Calculated properties

## TiCa2F6 (P-3m1, #164)
r²SCAN+U results
remark: the magnetic order is undecided
maximum on-site magnetic moment: 1.46 μB
μ_0M: 0.00 T
energetic preference for ferromagnetism over the lowest-lying alternative ordering: -3 meV per magnetic atom

## CrRhSn2 (P4/mmm)
r2SCAN results
maximum on-site magnetic moment: 3.75 μB
μ_0M: 0.00 T
abs(P(E_F)): 0.00 %
energetic preference for ferromagnetism over the lowest-lying alternative ordering: -73 meV per magnetic atom

## Ga3Co2Th (P6/mmm, #191)
r2SCAN results
maximum on-site magnetic moment: 0.93 μB
μ_0M: 0.21 T
abs(P(E_F)): 31 %
energetic preference for ferromagnetism over the lowest-lying alternative ordering: 12 meV per magnetic atom

## ScFeZn2O5 (P2/m, #10)
r²SCAN+U results
maximum on-site magnetic moment: 3.80 μB
μ_0M: 0.00 T
energetic preference for ferromagnetism over the lowest-lying alternative ordering: -135 meV per magnetic atom

## Sc5Ge2Te2 (Cmce, #64)
r²SCAN+rVV10 results
remark: the magnetic order is undecided
maximum on-site magnetic moment: 0.37 μB
μ_0M: 0.12 T
abs(P(E_F)): 15 %
energetic preference for ferromagnetism over the lowest-lying alternative ordering: 2 meV per magnetic atom

## hübnerite (WMnO4)
r²SCAN+U results
maximum on-site magnetic moment: 4.18 μB
μ_0M: 0.00 T
energetic preference for ferromagnetism over the lowest-lying alternative ordering: -5.8 meV per magnetic atom
measured: ordered moment 4.42 μB (for Mn)

## MnCo2As (I-4)
r2SCAN results
maximum on-site magnetic moment: 3.29 μB
μ_0M: 1.44 T
abs(P(E_F)): 26 %
energetic preference for ferromagnetism over the lowest-lying alternative ordering: 22 meV per magnetic atom

## franklinite (Fe2ZnO4)
r2SCAN results
maximum on-site magnetic moment: 3.90 μB
μ_0M: 0.00 T
energetic preference for ferromagnetism over the lowest-lying alternative ordering: -34 meV per magnetic atom
measured: ordered moment 4 μB (spinel, for Fe, extrapolated to 0 K); Fe2ZnO4 (cubic spinel, Fd-3m): saturation magnetisation 0.289 T (film, nanostructure, 298 K, as-sputtered in 27 mTorr O2, nanocrystalline, cation-disordered)

## V2RuO6 (P21, #4)
r²SCAN+U results
maximum on-site magnetic moment: 0.83 μB
μ_0M: 0.00 T

## TiPdO2 (P-3m1, #164)
r²SCAN+U results
remark: the magnetic order is undecided
maximum on-site magnetic moment: 0.50 μB
μ_0M: 0.10 T
abs(P(E_F)): 80 %
energetic preference for ferromagnetism over the lowest-lying alternative ordering: 0.0 meV per magnetic atom

## TaHgSe2 (P-6m2, #187)
r²SCAN+rVV10 results
maximum on-site magnetic moment: 0.36 μB
μ_0M: 0.00 T
abs(P(E_F)): 0.00 %
energetic preference for ferromagnetism over the lowest-lying alternative ordering: -27 meV per magnetic atom

## MoSbO4 (I41md)
r²SCAN+U results
maximum on-site magnetic moment: 1.68 μB
μ_0M: 0.00 T
energetic preference for ferromagnetism over the lowest-lying alternative ordering: -39 meV per magnetic atom

## FeSrSi (P-6m2, #187)
r2SCAN results
maximum on-site magnetic moment: 2.84 μB
μ_0M: 0.00 T
energetic preference for ferromagnetism over the lowest-lying alternative ordering: -120 meV per magnetic atom

## Ta2MnBa3O9 (P-3m1, #164)
r2SCAN results
maximum on-site magnetic moment: 4.19 μB
μ_0M: 0.00 T
energetic preference for ferromagnetism over the lowest-lying alternative ordering: -5 meV per magnetic atom

## MnTiN (P4/mmm)
PBEsol results
maximum on-site magnetic moment: 1.70 μB
μ_0M: 0.15 T
abs(P(E_F)): 69 %
energetic preference for ferromagnetism over the lowest-lying alternative ordering: 5 meV per magnetic atom

## CoMg (P4/nmm, #129)
r2SCAN results
maximum on-site magnetic moment: 1.93 μB
μ_0M: 0.67 T
abs(P(E_F)): 47 %
energetic preference for ferromagnetism over the lowest-lying alternative ordering: 23 meV per magnetic atom

## Rh3F4 (P3, #143)
r2SCAN results
remark: the magnetic order is undecided
maximum on-site magnetic moment: 0.42 μB
μ_0M: 0.03 T
abs(P(E_F)): 2 %

## Sn4CrTi2 (Ama2, #40)
r2SCAN results
maximum on-site magnetic moment: 3.33 μB
μ_0M: 0.00 T
abs(P(E_F)): 0.00 %
energetic preference for ferromagnetism over the lowest-lying alternative ordering: -10 meV per magnetic atom

## V2MoO5 (C2/c)
r²SCAN+U results
remark: the magnetic order is undecided
maximum on-site magnetic moment: 1.48 μB
μ_0M: 0.38 T
abs(P(E_F)): 96 %
energetic preference for ferromagnetism over the lowest-lying alternative ordering: -3 meV per magnetic atom

## CuHgO5S (C2/c, #15)
r2SCAN results
maximum on-site magnetic moment: 0.64 μB
μ_0M: 0.00 T
energetic preference for ferromagnetism over the lowest-lying alternative ordering: -51.4 meV per magnetic atom

## IrPtBr7 (Cmmm, #65)
r²SCAN+rVV10 results
remark: the magnetic order is undecided
maximum on-site magnetic moment: 0.39 μB
μ_0M: 0.03 T
abs(P(E_F)): 52 %

## Mn7C3 (Pnma, #62)
r2SCAN results
maximum on-site magnetic moment: 3.10 μB
μ_0M: 0.00 T
abs(P(E_F)): 0.00 %

## Fe4CoB2P (I4/mcm)
r2SCAN results
maximum on-site magnetic moment: 2.12 μB
μ_0M: 1.44 T
abs(P(E_F)): 54 %
energetic preference for ferromagnetism over the lowest-lying alternative ordering: 6 meV per magnetic atom
measured: Fe4CoB2P (alloy, tetragonal Cr5B3 type, I4/mcm): saturation moment per atom 0.8387 μB (5 K, SQUID magnetometry)

## Zr6MgO12 (R-3, #148)
r2SCAN results
maximum on-site magnetic moment: 0.12 μB
μ_0M: 0.10 T
abs(P(E_F)): 59 %
energetic preference for ferromagnetism over the lowest-lying alternative ordering: 7 meV per magnetic atom

## VF2 (P-3m1)
r²SCAN+U+rVV10 results
maximum on-site magnetic moment: 2.27 μB
μ_0M: 0.00 T
energetic preference for ferromagnetism over the lowest-lying alternative ordering: -11 meV per magnetic atom

## Co15B16As (Cm)
r2SCAN results
remark: the magnetic order is undecided
maximum on-site magnetic moment: 0.32 μB
μ_0M: 0.04 T
abs(P(E_F)): 1 %
energetic preference for ferromagnetism over the lowest-lying alternative ordering: -1 meV per magnetic atom

## In2RuMnSc4 (P4/mmm, #123)
r2SCAN results
maximum on-site magnetic moment: 4.29 μB
μ_0M: 0.00 T
abs(P(E_F)): 0.00 %
energetic preference for ferromagnetism over the lowest-lying alternative ordering: -57 meV per magnetic atom

## Ir3Fe13 (P4/mmm, #123)
r2SCAN results
maximum on-site magnetic moment: 2.99 μB
μ_0M: 2.27 T
abs(P(E_F)): 19 %
energetic preference for ferromagnetism over the lowest-lying alternative ordering: 111 meV per magnetic atom

## YCrTeO6 (P-31c)
r²SCAN+U results
maximum on-site magnetic moment: 2.42 μB
μ_0M: 0.00 T
energetic preference for ferromagnetism over the lowest-lying alternative ordering: -5 meV per magnetic atom

## CrOF3 (P41, #76)
r²SCAN+U results
maximum on-site magnetic moment: 0.89 μB
μ_0M: 0.20 T
energetic preference for ferromagnetism over the lowest-lying alternative ordering: 2 meV per magnetic atom

## MoGa3Zn2O8 (P4322, #95)
r2SCAN results
maximum on-site magnetic moment: 1.23 μB
μ_0M: 0.00 T

## IrMg3O6 (R-3, #148)
r2SCAN results
maximum on-site magnetic moment: 1.18 μB
μ_0M: 0.00 T
energetic preference for ferromagnetism over the lowest-lying alternative ordering: -60 meV per magnetic atom